Calculated properties

DFT-HSE06 run on CaFeSn2O6 (P42/nmc) finished: calculated least direct gap = 1.57 eV, calculated band gap with spin-orbit coupling = 1.44 eV
LC-ωPBE run on Ga4SnSe7 (Pc), on the r2SCAN+rVV10 structure finished: calculated least direct gap = 7.26 eV; vs experimental value: band gap 2.55 eV
DFT-HSE06 run on Zr3O5Cl2 (C2/m) finished: calculated least direct gap = 4.88 eV, calculated band gap with spin-orbit coupling = 4.86 eV
r²SCAN+rVV10 run on CsDyTe4 (P4/nbm) (remark: 4f levels left out) finished: calculated least direct gap = 1.08 eV, calculated band gap with spin-orbit coupling = 0.30 eV, calculated least direct gap with spin-orbit coupling = 1.02 eV
DFT-HSE06 run on C4H4BrCu3N6 (P-1) finished: calculated least direct gap = 3.51 eV, calculated band gap with spin-orbit coupling = 3.45 eV
DFT-HSE06 run on Cs3Pb4CuF12 (I-42m) finished: calculated least direct gap = 2.76 eV, calculated band gap with spin-orbit coupling = 2.57 eV, density = 5.34 g/cm³, energy above competing phases = 74 meV/atom
DFT-r2SCAN run on SrCaGe (P-62m) finished: calculated least direct gap = 0.06 eV
DFT-HSE06 run on Ni3V2Se8 (Pbam) finished: calculated least direct gap = 0.80 eV, calculated band gap with spin-orbit coupling = 0.61 eV